Simulation summary

## Ba₂MgSi₂O₇ (dibarium magnesium disilicate) in C2/c
r²SCAN results
bandgap pressure coefficient αP: 60.4 meV/GPa
computed bandgap volume deformation potential αV: -4.88 eV
computed direct-gap volume deformation potential aV: -5.10 eV
bulk modulus −V(∂P/∂V): 80.8 GPa
experiment: bulk modulus = 85 GPa (high-pressure synchrotron X-ray diffraction)

## Cs₂SnGe₃O₉ in P6₃/m
r²SCAN results
bandgap pressure coefficient αP: 91.2 meV/GPa
computed bandgap volume deformation potential αV: -6.58 eV
computed direct-gap volume deformation potential aV: -6.67 eV
bulk modulus −V(∂P/∂V): 72.2 GPa

## C₇H₈ClN₃O₄ in Cc
r²SCAN+rVV10 results
bandgap pressure coefficient αP: -105 meV/GPa
computed bandgap volume deformation potential αV: 1.47 eV
computed direct-gap volume deformation potential aV: 1.47 eV
bulk modulus −V(∂P/∂V): 14.0 GPa

## SnTe₂ (tin ditelluride) in I-42d
r²SCAN+rVV10 results
bandgap pressure coefficient αP: -286 meV/GPa
computed bandgap volume deformation potential αV: 4.84 eV
computed direct-gap volume deformation potential aV: 6.13 eV
bulk modulus −V(∂P/∂V): 16.9 GPa

## C₅H₁₀F₂N₂ in C2/c
r²SCAN+rVV10 results
bandgap pressure coefficient αP: 253 meV/GPa
computed bandgap volume deformation potential αV: -2.92 eV
computed direct-gap volume deformation potential aV: -3.08 eV
bulk modulus −V(∂P/∂V): 11.6 GPa

## GaSe₂ in P-1
r²SCAN+rVV10 results
bandgap pressure coefficient αP: 111 meV/GPa
computed bandgap volume deformation potential αV: -1.66 eV
computed direct-gap volume deformation potential aV: -1.52 eV
bulk modulus −V(∂P/∂V): 15.1 GPa

## Bi₂ScCrO₆ in P2₁/c
r²SCAN+U results
bandgap pressure coefficient αP: 7.5 meV/GPa
computed bandgap volume deformation potential αV: -1.33 eV
computed direct-gap volume deformation potential aV: -1.08 eV
volume dependence of the magnetic moment, ∂ln m/∂ln V: 0.20
bulk modulus −V(∂P/∂V): 178 GPa

## BaNb₂O₃(PO₄)₂ in R-3m
r²SCAN results
bandgap pressure coefficient αP: 10.2 meV/GPa
computed bandgap volume deformation potential αV: -0.81 eV
computed direct-gap volume deformation potential aV: -0.81 eV
bulk modulus −V(∂P/∂V): 79.7 GPa

## Sr3Al2P4 in C2/c
r²SCAN results
bandgap pressure coefficient αP: -35.5 meV/GPa
computed bandgap volume deformation potential αV: 1.96 eV
computed direct-gap volume deformation potential aV: 1.96 eV
bulk modulus −V(∂P/∂V): 55.2 GPa

## BaZnMnSe3 in Cmcm
r²SCAN+rVV10 results
bandgap pressure coefficient αP: -40.8 meV/GPa
computed bandgap volume deformation potential αV: 1.91 eV
computed direct-gap volume deformation potential aV: 1.91 eV
volume dependence of the magnetic moment, ∂ln m/∂ln V: 0.08
bulk modulus −V(∂P/∂V): 46.8 GPa

## Zn4B2S6O25 in P-3
r²SCAN results
bandgap pressure coefficient αP: 63.6 meV/GPa
computed bandgap volume deformation potential αV: -4.22 eV
computed direct-gap volume deformation potential aV: -4.22 eV
bulk modulus −V(∂P/∂V): 66.3 GPa

## Li5Fe5Si7O24 in P1
r²SCAN+U results
bandgap pressure coefficient αP: -24.1 meV/GPa
computed bandgap volume deformation potential αV: 1.30 eV
computed direct-gap volume deformation potential aV: 1.08 eV
volume dependence of the magnetic moment, ∂ln m/∂ln V: 0.03
bulk modulus −V(∂P/∂V): 54.0 GPa

## Ba₆Sc₂W₃O₁₈ in R-3m
r²SCAN results
bandgap pressure coefficient αP: -2.0 meV/GPa
computed bandgap volume deformation potential αV: 0.24 eV
computed direct-gap volume deformation potential aV: 0.34 eV
bulk modulus −V(∂P/∂V): 125 GPa

## In(TeO3)Cl in P21/c
r²SCAN+rVV10 results
bandgap pressure coefficient αP: 8.4 meV/GPa
computed bandgap volume deformation potential αV: -0.35 eV
computed direct-gap volume deformation potential aV: -0.54 eV
bulk modulus −V(∂P/∂V): 41.9 GPa

## MoSBr in F-43m
r²SCAN results
bandgap pressure coefficient αP: 32.9 meV/GPa
computed bandgap volume deformation potential αV: -1.92 eV
computed direct-gap volume deformation potential aV: -1.60 eV
bulk modulus −V(∂P/∂V): 58.4 GPa

## BaCa₃Ge₂ in Pmc2₁
r²SCAN results
bandgap pressure coefficient αP: -28.5 meV/GPa
computed bandgap volume deformation potential αV: 0.97 eV
computed direct-gap volume deformation potential aV: 0.97 eV
bulk modulus −V(∂P/∂V): 34.2 GPa